Simulation summary

With r2SCAN+U, we obtain for LiMo6Cl13 in P-1 a Pugh's ratio B/G of 1.60, a longitudinal wave speed c_L of 2.07 km/s, a transverse elastic wave velocity v_t of 1.21 km/s, an average sound velocity of 1.34 km/s, a characteristic Debye temperature Θ of 134 K and a minimum lattice thermal conductivity of 0.28 W m⁻¹ K⁻¹.

Calculations on layered monoclinic germanium diselenide with r2SCAN+rVV10 yield a Pugh's ratio B/G of 1.47, a longitudinal wave speed c_L of 2.50 km/s, a transverse elastic wave velocity v_t of 1.49 km/s, an average sound velocity of 1.65 km/s, a characteristic Debye temperature Θ of 159 K and a minimum lattice thermal conductivity of 0.32 W m⁻¹ K⁻¹.

Calculations on C₂₂H₂₆N₄O₄ in P-1 with r2SCAN+rVV10 yield a Pugh's ratio B/G of 2.07, a longitudinal wave speed c_L of 4.22 km/s, a transverse elastic wave velocity v_t of 2.29 km/s, an average sound velocity of 2.55 km/s, a characteristic Debye temperature Θ of 369 K and a minimum lattice thermal conductivity of 1.2 W m⁻¹ K⁻¹.

With r2SCAN+rVV10, we obtain for MgBi₂Te₄ in R-3m a Pugh's ratio B/G of 1.70, a longitudinal wave speed c_L of 2.87 km/s, a transverse elastic wave velocity v_t of 1.65 km/s, an average sound velocity of 1.83 km/s, a characteristic Debye temperature Θ of 170 K and a minimum lattice thermal conductivity of 0.34 W m⁻¹ K⁻¹.

Calculations on platinum monogermanide in C2/m with r²SCAN yield a Pugh's ratio B/G of 4.58, a longitudinal wave speed c_L of 3.84 km/s, a transverse elastic wave velocity v_t of 1.58 km/s, an average sound velocity of 1.79 km/s, a characteristic Debye temperature Θ of 207 K and a minimum lattice thermal conductivity of 0.59 W m⁻¹ K⁻¹. As measured, PtGe (orthorhombic MnP-type, Pnma) has a Debye temperature of 274 K (ceramic, calorimetric, low-temperature specific heat fit below 6 K).

Calculations on MnMoV₂B₄ in Pmm2 with r²SCAN (remark: metallic, and in good metals electrons carry most of the heat) yield a Pugh's ratio B/G of 1.23, a longitudinal wave speed c_L of 9.16 km/s, a transverse elastic wave velocity v_t of 5.73 km/s, an average sound velocity of 6.31 km/s, a characteristic Debye temperature Θ of 895 K and a minimum lattice thermal conductivity of 2.6 W m⁻¹ K⁻¹.

With r2SCAN+U, we obtain for NiGa2O4 in R3m a Pugh's ratio B/G of 2.84, a longitudinal wave speed c_L of 6.96 km/s, a transverse elastic wave velocity v_t of 3.41 km/s, an average sound velocity of 3.83 km/s, a characteristic Debye temperature Θ of 525 K and a minimum lattice thermal conductivity of 1.6 W m⁻¹ K⁻¹.

Calculations on IrCo₂ScB in P4/mmm with r²SCAN (remark: metallic, and in good metals electrons carry most of the heat) yield a Pugh's ratio B/G of 1.88, a longitudinal wave speed c_L of 5.53 km/s, a transverse elastic wave velocity v_t of 3.09 km/s, an average sound velocity of 3.44 km/s, a characteristic Debye temperature Θ of 441 K and a minimum lattice thermal conductivity of 1.2 W m⁻¹ K⁻¹.

With r²SCAN, we obtain for SnZnTi in Cmmm (remark: metallic, and in good metals electrons carry most of the heat) a Pugh's ratio B/G of 2.05, a longitudinal wave speed c_L of 4.79 km/s, a transverse elastic wave velocity v_t of 2.60 km/s, an average sound velocity of 2.90 km/s, a characteristic Debye temperature Θ of 332 K and a minimum lattice thermal conductivity of 0.82 W m⁻¹ K⁻¹.

Calculations on Hf3IrCu2 in P-3m1 with r²SCAN (remark: metallic, and in good metals electrons carry most of the heat) yield a Pugh's ratio B/G of 2.89, a longitudinal wave speed c_L of 4.09 km/s, a transverse elastic wave velocity v_t of 1.99 km/s, an average sound velocity of 2.23 km/s, a characteristic Debye temperature Θ of 259 K and a minimum lattice thermal conductivity of 0.68 W m⁻¹ K⁻¹.

Calculations on SrMnP₂O₈ in P-3 with r2SCAN+U yield a Pugh's ratio B/G of 1.31, a longitudinal wave speed c_L of 5.81 km/s, a transverse elastic wave velocity v_t of 3.57 km/s, an average sound velocity of 3.94 km/s, a characteristic Debye temperature Θ of 515 K and a minimum lattice thermal conductivity of 1.4 W m⁻¹ K⁻¹.

Calculations on Ga₆IrCo₅ in Cmmm with r²SCAN (remark: metallic, and in good metals electrons carry most of the heat) yield a Pugh's ratio B/G of 2.31, a longitudinal wave speed c_L of 5.37 km/s, a transverse elastic wave velocity v_t of 2.81 km/s, an average sound velocity of 3.15 km/s, a characteristic Debye temperature Θ of 408 K and a minimum lattice thermal conductivity of 1.2 W m⁻¹ K⁻¹.